Calculated properties

r2SCAN+rVV10 run on HfSc₂Se₄ [Cmmm, #65] finished: ΔEf = -1.8 eV atom⁻¹
DFT (r2SCAN) run on magnesium orthogermanate [Fd3̄m, #227], +2.25% biaxial strain in the (001) plane, other dimensions held finished: CBM effective mass = 0.33 m_0
DFT-PBEsol run on cobalt monoaluminide(101̄0) surface [P6₃/mmc, #194], 9.3 Å film (remark: doubtful: the cells may differ in a second way, such as a distortion that only some of them made, so their differences needn't come from the stated change) finished: mean density of states in a window of roughly ±0.4 eV centred on EF = 0.922 states/eV per atom, spin polarisation in the vicinity of the Fermi level = -21.07 %, highest spin magnetic moment among all atomic sites = 0.576 μB
PBEsol+DMFT at 600 K with a fixed double counting, paramagnetic run on TiNiH [Pmma], double counting: fixed, kelvin: 600 finished: calculated paramagnetic-phase band gap from dynamical mean-field theory = 0.0 eV, m*/m_band (DMFT) = 1.4, γ per formula unit (DMFT) = 13.0 mJ/(mol K²), maximum persistent local moment μ_loc (one Cartesian component, paramagnetic DMFT) = 0.3 μB, largest single-axis instantaneous local moment from dynamical mean-field theory = 1.66 μB
VASP (PBEsol) run on GaAs, doped with 10^19.5 cm⁻³ Be, grown at 900 °C with anion share 0.65 and 10^−0.5 bar of hydrogen, annealed at 575 °C finished: log10 p (cm^-3) = 19.50, acceptor level EA = 0.0202 eV, log10(compensating charge concentration [cm^-3]) = 15.35, log10 of the solubility limit in cm⁻³ = 20.90, dopant chemical potential relative to saturation = -0.806 eV
DFT (r2SCAN) run on RbSb₂O₃Br [Fmm2, #42] finished: atomic volume = 25 Å3/atom
DD-r2SCANH with spin-orbit coupling run on YAB (YAl3(BO3)4) [R32] finished: calculated electronic band gap = 9.3 eV; vs observed: optical gap = 7.29 eV (vacuum-ultraviolet transmission cutoff)
HSE (33% exact exchange) defect energies in mass action run on zinc-doped GaSb with a dopant concentration of 10^19.35 cm⁻³, annealed at 425 °C after growth at 425 °C, an anion share of 0.75 and a hydrogen partial pressure of 10^−1 bar finished: log10 p (cm^-3) = 19.35, log10(compensating charge concentration [cm^-3]) = 13.57, dopant chemical potential relative to saturation = -0.393 eV
r2SCAN+rVV10 run on Mg₃Ba₂SiAs₂ [P6₃/mmc, #194] finished: calculated Kane parameter Ep for the transition across the lowest direct bandgap = 0.30 eV
PET-MAD-S 1.6 (machine-learned potential) run on Hf3AlN [Cmcm] finished: atomic volume = 17 Å3/atom
DFT (r2SCAN) run on indium(I) tetrafluoroborate [Pnma, #62] finished: ρ_calc = 3.62 g/cm^3, energy relative to competing phases = -104 meV/atom, E_coh per atom = 4.74 eV atom⁻¹
DFT (r2SCAN) run on BaCu₂CdC₆N₆ [P1, #1] finished: calculated direct band gap = 2.51 eV
MACE-MPA-0 (machine-learned potential) run on Ta₂AgLiO₆ [R32, #155] finished: Voigt–Reuss–Hill shear modulus = 80.60 GPa, modulus of elasticity (Hill average) = 206.6 GPa, maximum phonon frequency at Γ (simulation cell) = 891.5 cm^-1, Poisson's ratio (Voigt–Reuss–Hill average) = 0.282, longitudinal wave velocity of the polycrystalline aggregate = 5.738 km s⁻¹, polycrystalline shear wave velocity = 3.162 km s⁻¹
DFT (r2SCAN) run on Cu₄NiZr [F4̄3m, #216] finished: ρ_calc = 8.63 g/cm^3, energy relative to competing phases = 27 meV/atom, E_coh per atom = 4.48 eV atom⁻¹, density of states at the Fermi level = 0.31 per eV per atom
r2SCAN+rVV10 run on Mn₃SrCsAs₃ [P4/nmm, #129] finished: ρ_calc = 5.31 g/cm^3, energy relative to competing phases = 13 meV/atom, E_coh per atom = 3.60 eV atom⁻¹
DFT (r2SCAN) run on PaNdO₄ [I4₁/amd, #141] finished: ρ_calc = 8.91 g/cm^3, energy relative to competing phases = 23 meV/atom
DFT (r2SCAN) run on Mn₂GeO₆ [P2₁, #4] finished: site magnetic moment (max.) = 2.43 μB, saturation magnetic polarisation Js = 0.00 T
r2SCAN+rVV10 run on stannic fluoride [I4/mmm, #139] finished: net magnetization = 0.0 μ_B/atom
r2SCAN+rVV10 run on PdRb₂CsF₅ [P4/mbm, #127] finished: net magnetization = 0.0 μ_B/atom
DFT (r2SCAN) run on Li₂KPS₄ [I4̄2m, #121] finished: net magnetization = 0.0 μ_B/atom
DFT-PBE run on MoSTe, sheet finished: calculated electronic band gap = 1.0 eV
DFT-PBE run on CuGd₂Si [Fm3̄m, #225] finished: ρ_calc = 7.70 g/cm^3, energy relative to competing phases = 96 meV/atom, E_coh per atom = 4.30 eV atom⁻¹, density of states at the Fermi level = 0.65 per eV per atom
r2SCAN, at 300 K with vibrations run on zircon-type lutetium(III) phosphate [I4₁/amd, #141] finished: phonon-corrected volume V at 300 K from the r2SCAN meta-GGA = 11.56 Å3/atom; vs observed: volume = 11.44 Å³/atom (298 K, diffraction)
DFT (r2SCAN) run on LiTaNb [Cmme] finished: atomic volume = 19 Å3/atom